Calculated properties

Task: estimate the r2SCAN result for orthorhombic Li2Y3CuSn3 in #38.
Answer: volume 22.9 Å³ per atom

Q: What does r2SCAN give for rhombohedral CuAlTe2 in #166?
A: The volume is 28.6 Å³ per atom.

Experiment gives CsClO3 (R3m) a volume of 19.67 Å³/atom (298 K, diffraction).
Task: estimate the r2SCAN result for rhombohedral CsClO3 in #160.
Answer: volume 19.6 Å³ per atom

Q: What does GFN1-xTB (tight binding) give for trigonal In2GaN3 in #164?
A: The volume is 13.1 Å³ per atom.

Experimentally, ZnAl2O4 (Fd-3m) at ambient pressure has a volume of 9.44 Å³/atom (diffraction).
Task: estimate the rigid-ion Morse (force field) result for gahnite (ZnAl2O4) (under 6 GPa pressure).
Answer: volume 9.1 Å³ per atom

Q: What does r2SCAN give for tetragonal SrSnN2 in #122?
A: The volume is 17.0 Å³ per atom.

Task: estimate the r²SCAN+U result for rhombohedral Cr4B6O15 in #146.
Answer: volume 10.5 Å³ per atom

Experimentally, Ca2VN3 (C2/c) has a volume of 14.09 Å³/atom (293 K, diffraction).
Task: estimate the r2SCAN result for monoclinic Ca2VN3 in #15.
Answer: volume 14.0 Å³ per atom

Q: What does r²SCAN+rVV10 give for orthorhombic NaN3 in #64?
A: The volume is 14.1 Å³ per atom.

Task: estimate the r2SCAN result for cubic PtCd2 in #225.
Answer: volume 21.6 Å³ per atom

Measurements on CsSb2F7 (C2/c) find a volume of 18.57 Å³/atom (diffraction).
Task: estimate the r2SCAN result for monoclinic CsSb2F7 in #15.
Answer: volume 18.3 Å³ per atom

Q: What does r²SCAN+rVV10 give for HgSiSe3 in I-42d?
A: The volume is 26.5 Å³ per atom.

Task: estimate the optB86b-vdW result for monoclinic SnGe2As3 in #8.
Answer: volume 25.2 Å³ per atom

Task: estimate the PBEsol result for hexagonal Mo2CSi in #187.
Answer: volume 12.3 Å³ per atom

Q: What does r2SCAN give for LiBi3O4Br2 in Amm2?
A: The volume is 19.2 Å³ per atom.

Q: What does r2SCAN give for orthorhombic HfTaB4 in #71?
A: The volume is 9.5 Å³ per atom.

Task: estimate the PBEsol result for trigonal InAl2N3 in #156.
Answer: volume 12.1 Å³ per atom

Q: What does vdW-DF3-opt2 give for Ge2SbTe2 in R3m?
A: The volume is 28.1 Å³ per atom.

Q: What does r2SCAN give for orthorhombic Hf2Co7 in #69?
A: The volume is 12.8 Å³ per atom.

When K3InF6 (Fd-3) is measured, the volume is 17.36 Å³/atom (diffraction).
Task: estimate the r2SCAN result for monoclinic K3InF6 in #14.
Answer: volume 17.6 Å³ per atom

Q: What does r2SCAN give for tetragonal K2Sr2Hg in #139?
A: The volume is 50.4 Å³ per atom.

In the lab, NaLiTe (Pnma) shows a volume of 25.07 Å³/atom (diffraction).
Q: What does r²SCAN+rVV10 give for hexagonal NaLiTe in #187?
A: The volume is 26.7 Å³ per atom.

Task: estimate the PBE result for CaSe2 in Pa-3.
Answer: volume 28.9 Å³ per atom

Q: What does PBEsol+SOC give for tetragonal ordered AlAs0.5Sb0.5 in #115 (+2% biaxial strain parallel to (001))?
A: The volume is 26.5 Å³ per atom.

Task: estimate the PBE result for TiMoN2 in P-6m2.
Answer: volume 9.9 Å³ per atom

Task: estimate the r2SCAN result for tetragonal CsScTe2 in #122.
Answer: volume 46.0 Å³ per atom

Task: estimate the r2SCAN result for hexagonal TiCrB in #189 (spin-restricted).
Answer: volume 10.9 Å³ per atom

Task: estimate the PET-OMAD-S (machine-learned potential) result for tetragonal ordered Mg0.5Zn0.5Te in #115 (+1% biaxial strain parallel to (001)).
Answer: volume 30.8 Å³ per atom

Q: What does r2SCAN give for orthorhombic Ru2SiP in #31?
A: The volume is 13.3 Å³ per atom.

As measured, Pb (Fm-3m) has a volume of 30.33 Å³/atom (diffraction).
Q: What does PBE give for Pb in Fm-3m?
A: The volume is 32.7 Å³ per atom.

Q: What does r2SCAN give for tetragonal Mn3RuC in #115?
A: The volume is 11.9 Å³ per atom.

Experimentally, unstrained ZnTe (P63mc) has a volume of 27.59 Å³/atom (diffraction).
Task: estimate the PBEsol result for wurtzite ZnTe in #186 (uniaxially strained by +0.8% along [0001]).
Answer: volume 27.9 Å³ per atom